{"formula": "MnAsS", "sg": "Pmn21", "case": "(110)-oriented surface, AsS termination above Mn", "xc": "DFT (r2SCAN)", "tensile surface stress averaged over directions [N/m]": 1.3}
{"formula": "ordered Ga0.8Al0.2As", "sg": "I-4", "xc": "DFT (PBEsol)", "volume [Å³/atom]": 23.0}
{"formula": "TaNb3In", "sg": "C2/m", "xc": "DFT (r2SCAN)", "unscreened plasma energy of free electrons [eV]": 3.31, "least unscreened plasma energy over polarisations [eV]": 3.10, "lowest plasmon [eV]": 19.53, "plasmonic quality −ε1/ε2 at 633 nm": 0.05, "sunlight absorbed by an opaque piece [%]": 39, "daylight through a 10 nm film [%]": 18}
{"formula": "ZrNbNi6", "sg": "P-6m2", "xc": "DFT (r2SCAN)", "mean Bader charge (Zr) [e]": 1.61, "mean Bader charge (Nb) [e]": 1.28, "mean Bader charge (Ni) [e]": -0.48}
{"formula": "Ti2Mn2VFeAl2", "sg": "P-4m2", "xc": "DFT (r2SCAN)", "remark": "doubtful", "magnetic moment [μB/atom]": 1.00}
{"formula": "HfP2O6F2", "sg": "P-3m1", "xc": "r²SCAN+rVV10", "volume [Å³/atom]": 13.3}
{"formula": "CoPt5Zn4", "sg": "P4/mmm", "xc": "DFT (r2SCAN)", "magnetic moment [μB/atom]": 0.25}
{"formula": "Gd2AgIn3", "sg": "Pmm2", "xc": "DFT (r2SCAN)", "shear modulus [GPa]": 43, "Young's modulus [GPa]": 105}
{"formula": "CaYCuSe3", "sg": "P21/m", "xc": "DFT (r2SCAN)", "bulk modulus [GPa]": 53}
{"formula": "AgMgIrF6", "sg": "P-31c", "case": "T = 300 K", "xc": "DFT (r2SCAN)", "lattice thermal conductivity within one 100 nm grain (a) [W/(m K)]": 2.0, "lattice thermal conductivity within one 100 nm grain (b) [W/(m K)]": 2.0, "lattice thermal conductivity within one 100 nm grain (c) [W/(m K)]": 0.78}
{"formula": "C13H9ClCu2N4", "sg": "P-1", "xc": "r²SCAN+rVV10", "hole density of states mass [m_e]": 13, "effective density of valence states at 300 K [per cm³]": 1.2e+21, "distance to the next valence band [eV]": 0.00}
{"formula": "Sc3InCN", "sg": "P-3m1", "xc": "DFT (r2SCAN)", "reflectance (450 nm) [%]": 34, "reflectance (550 nm) [%]": 45, "reflectance (633 nm) [%]": 53, "reflectance (650 nm) [%]": 53}
{"formula": "amorphous Nb50Zr50 oxide", "xc": "r²SCAN+rVV10", "remark": "a learned potential made the glass", "electronic dielectric constant": 4.70, "static dielectric constant": 22.9}
{"formula": "BaErCuSe3", "sg": "Cmcm", "case": "T = 600 K", "xc": "r²SCAN+rVV10", "cubic forces at classical thermal displacements percent of harmonic": 28, "four phonon percent of heat carrying phonons scattering": 16, "tunnelling percent of conductivity": 13}
{"formula": "amorphous Hf76Sc14Ta10 oxide", "xc": "r²SCAN with HSE06's shift", "remark": "a learned potential made the glass", "calculated Tauc gap [eV]": 5.174, "refractive index at 633 nm": 2.105}
{"formula": "alpha-silver orthovanadate", "xc": "r²SCAN+U", "formation energy [eV/atom]": -1.21}
{"formula": "Zr6Si2P", "sg": "P-62m", "case": "at the lattice parameters of Zr6Al2P", "xc": "DFT (r2SCAN)", "mean distance to the nearest neighbour [Å]": 2.814, "mean distance from the Si site to its 9 nearest neighbours [Å]": 2.927}
{"formula": "Al5As3Se3", "sg": "Pmm2", "xc": "a fit to the RPA's screening (on r²SCAN's bands)", "inverse range of the screening [Å⁻¹]": 1.17}
{"formula": "PuMoB4", "sg": "Pbam", "case": "(010)-oriented surface, 2 B termination above Pu", "xc": "DFT (r2SCAN)", "tensile surface stress averaged over directions [N/m]": 0.0}
{"formula": "kotulskite (PdTe)", "sg": "P63/mmc", "case": "-2.4% biaxial strain in the (10-10) plane", "xc": "DFT (r2SCAN)", "volume [Å³/atom]": 21.4, "experiment": "unstrained PdTe (P63/mmc): volume = 21.17 Å³/atom (diffraction)"}
{"formula": "KAgCrCl6", "sg": "C2", "xc": "r²SCAN+U+rVV10 shifted to the HSE06 gap", "calculated onset above band gap [eV]": 0.03, "onset of direct absorption at 10 per μm [eV]": 2.22, "direct absorption at 589 nm [per μm]": 0.96, "efficiency of an ideal solar cell 0.5 μm thick by direct absorption [%]": 25.3}
{"formula": "Ti3Ru", "sg": "Immm", "case": "+2% (001) biaxial strain", "xc": "hybrid DFT (HSE06)", "volume [Å³/atom]": 16.0}
{"formula": "NpIr2Si2", "sg": "Cmme", "case": "neutral missing Si atom (V_Si) (4-fold site), 30 atoms per supercell", "xc": "DFT (r2SCAN)", "remark": "not the ground state", "density of states within about 0.4 eV of the Fermi level [states/eV per atom]": 0.620, "spin polarisation near the Fermi level [%]": 31.14, "net spin moment of the cell [μB]": 21.59, "largest spin moment on one atom [μB]": 3.590}
{"formula": "Zr2RhAs", "sg": "P21/m", "xc": "DFT (r2SCAN)", "plasma frequency [eV]": 3.35, "rms Fermi velocity [×10⁵ m/s]": 3.36, "resistivity times mean free path [×10⁻¹⁶ Ω m²]": 16.2, "lowest plasma frequency [eV]": 2.95, "highest plasma frequency [eV]": 3.65, "resistivity times mean free path along best axis [×10⁻¹⁶ Ω m²]": 14.0}
{"formula": "LaAu3Zn4", "sg": "P4/mmm", "xc": "DFT (r2SCAN)", "permittivity at 633 nm (ε1)": -13, "permittivity at 633 nm (ε2)": 12}
{"formula": "TbNiAl2", "sg": "Cmcm", "xc": "DFT (r2SCAN)", "superconducting temperature at other mu star without 4f moments (0.10) [K]": 0.00, "superconducting temperature at other mu star without 4f moments (0.16) [K]": 0.00}
{"formula": "Sr2Ni", "sg": "C2/m", "xc": "r²SCAN+rVV10", "magnetic moment [μB/atom]": 0.00}
{"formula": "MnPt3Se8", "sg": "R-3m", "xc": "r²SCAN+rVV10", "vibrational free energy (50 K) [meV/atom]": 30, "vibrational free energy (100 K) [meV/atom]": 26, "vibrational free energy (200 K) [meV/atom]": 6, "vibrational free energy (298 K) [meV/atom]": -24, "vibrational free energy (600 K) [meV/atom]": -161, "vibrational free energy (1000 K) [meV/atom]": -401}
{"formula": "Pt2ZnSn4", "sg": "R-3m", "case": "at the lattice parameters of Pt2AuSn4", "xc": "DFT (r2SCAN)", "mean distance to the nearest neighbour [Å]": 2.735, "mean distance from the Zn site to its 8 nearest neighbours [Å]": 2.866}
{"formula": "Ba4PbMo5O10F20", "sg": "P1", "xc": "derived from HSE06, and from the study of self-trapping (r²SCAN, with the carrier's self-interaction removed), with any spin-orbit correction", "calculated band gap, with any spin-orbit shift, less the depth of the self-trapped hole's level [eV]": 1.58}
{"formula": "KAlC2O6", "sg": "R-3", "xc": "DFT-LDA", "volume [Å³/atom]": 10.9}
{"formula": "a-Si0.53Al0.47O0.938N0.551", "xc": "r²SCAN+rVV10", "remark": "a learned potential made the glass", "density [g/cm³]": 2.93}